Calculated properties

melt-quenched amorphous 57.6ZrO₂·37.7SiO₂·4.7Ta₂O₅ was studied in r²SCAN+rVV10 (remark: a learned potential made the glass; this method failed its lab check; its conductivities tend to be low), where its Allen-Feldman thermal conductivity at 600 K equals 0.936 W/(m K).
Within r²SCAN+U, monoclinic FeDyGe₂O₇ (space group #12) (remark: 4f levels left out) is found to have a hull distance of 25 meV atom⁻¹, a ρ of 5.81 g/cm3 and a total magnetic moment without the 4f contribution of 0.00 μB per formula unit.
tetragonal Mn₂TlRb₂F₇ (space group #139) was studied in r²SCAN+U, where its ab-plane effective electron mass equals 0.52 m_e and its electron effective mass along c equals 7.7 m_e.
trigonal Sn₂PtPd₃Gd₂ (space group #156) was studied in DFT (r2SCAN), where its DOS(EF) equals 0.47 per eV per atom.
tetragonal Mo₃W₅ (space group #123) was studied in hybrid DFT (HSE06), where its computed bandgap energy equals 0.00 eV.
tetragonal URb₂O₄ (space group #139) was studied in DFT-PBEsol, where its V/N equals 18.6 A^3/atom.
Within r²SCAN+rVV10, quaternary Heusler CrFeCoGe (space group F-43m) is found to have a bulk modulus K of 217 GPa.
Within DFT (r2SCAN), CsKOsO4 (space group I-4) is found to have a ρ of 3.941 g/cm3, an average distance from each atom to its closest neighbor of 2.086 Å, an a of 6.599 Å, a lattice constant c of 8.249 Å and an average nearest-neighbor distance at the 4-coordinate K site of 2.665 Å.
Within DFT (r2SCAN), orthorhombic GaCaTlO₄ (space group #63) is found to have a principal EFG component Vzz at the Ga site of -2.44 ×10²¹ V/m², a Ga quadrupolar asymmetry parameter ηQ of 0.87, a magnitude of the Ga quadrupole coupling constant of 10.1 MHz and a highest Ga NQR frequency of 5.64 MHz.
triclinic BiAgP₂S₆ (space group #2) was studied in GW (G₀W₀@r²SCAN), where its computed bandgap energy equals 2.07 eV. Experimentally, BiAgP2S6 (P-1) has a band gap of 1.7 eV (powder, 295 K, diffuse reflectance).
tetragonal Zr₄C₅ (space group #87) was studied in DFT-PBEsol, where its softest optical mode frequency at q = 0 (negative if unstable) equals 180.0 cm-1.
LiCaVO4 (space group Cmcm) was studied in DFT (r2SCAN), where its VB1–VB2 splitting equals 0.00 eV.